First-principles data

| Formula | Space group | Case | expt. | Theory | Average volume per atom [Å³/atom] |
|---|---|---|---|---|---|
| Na₄Si₅N₈ | Pba2 | - | - | r2SCAN | 10.9 |
| BaMg₃Rh₂ | P4/nmm | - | - | r2SCAN | 25.8 |
| Ga₂PAs | P3m1 | - | - | PBEsol | 21.3 |
| GaAl₄P₅ | I4̄m2 | (001) in-plane biaxial strain of -1% | - | AM05 | 20.4 |
| Bi₂Ni₅O₁₂ | C2/m | - | - | r²SCAN+rVV10 | 11.4 |
| Rb2BaCaF6 | P21 | - | - | r2SCAN | 20.1 |
| rock-salt CsCl | Fm3̄m | - | volume = 43.24 Å³/atom (diffraction) | PBEsol | 40.8 |
| Sc5Ga3 | R-3m | - | - | r2SCAN | 20.3 |
| K₂Ni₃O₄ | Fddd | - | - | r²SCAN+rVV10 | 13.8 |
| Ta₂WCu₂Si₂ | I4/mmm | - | - | PBE | 14.5 |
| Bi₂S₃ | R3̄m | - | Bi2S3 (Pnma): volume = 25.35 Å³/atom (diffraction) | r²SCAN+D4 | 26.4 |
| half-Heusler LiAlSi | - | - | volume = 17.38 Å³/atom (diffraction) | LDA | 16.8 |
| PbSnSe₂ | R3̄m | - | - | LDA | 26.3 |
| Cr₃Ga | Pm3̄n | - | volume = 12.58 Å³/atom (diffraction) | PBEsol | 11.7 |
| GeTa₂O₇ | Cc | - | - | PBE | 12.9 |
| L12 TiIr3 | Pm-3m | - | volume = 14.21 Å³/atom (diffraction) | r2SCAN | 14.3 |
| SrPdSi₃ | I4mm | - | - | r2SCAN | 18.6 |
| Tl₃NbS₄ | I4̄3m | - | - | HSEsol | 27.5 |
| HgZnS₂ | R3m | - | - | PBEsol | 22.2 |
| Cr₃PtN | Pm3̄m | ISPIN = 1 | - | r²SCAN+rVV10 | 11.0 |
| fluorite-type GeO₂ | - | - | GeO2 (P42/mnm): volume = 9.20 Å³/atom (diffraction) | PBE | 9.4 |
| Sr(OH)Cl·H₂O | Cm | - | - | r2SCAN | 14.7 |
| Cs₅Rb₃Pt₄ | Pm | - | - | r2SCAN | 38.4 |
| Y₄Se₃S₃ | R32 | - | - | r2SCAN | 27.1 |
| MgHfH₄ | R3̄m | - | - | PBEsol | 8.5 |
| MgHf₂S₃ | R3m | - | - | r2SCAN | 17.1 |
| NaSrFe₂O₆ | R3 | - | - | r2SCAN | 11.6 |
| BaMn₃P₃ | Pmm2 | - | - | r2SCAN | 21.1 |
| LiYPtGe | F4̄3m | - | - | r2SCAN | 16.9 |
| MoF3 | R-3c | - | volume = 14.10 Å³/atom (diffraction) | r2SCAN | 14.2 |
| InAlN₂ | P3m1 | - | - | PET-OMAD-S (machine-learned potential) | 12.9 |
| PbFCl-type BiOBr | - | - | volume = 20.64 Å³/atom (diffraction) | rev-vdW-DF2 | 21.3 |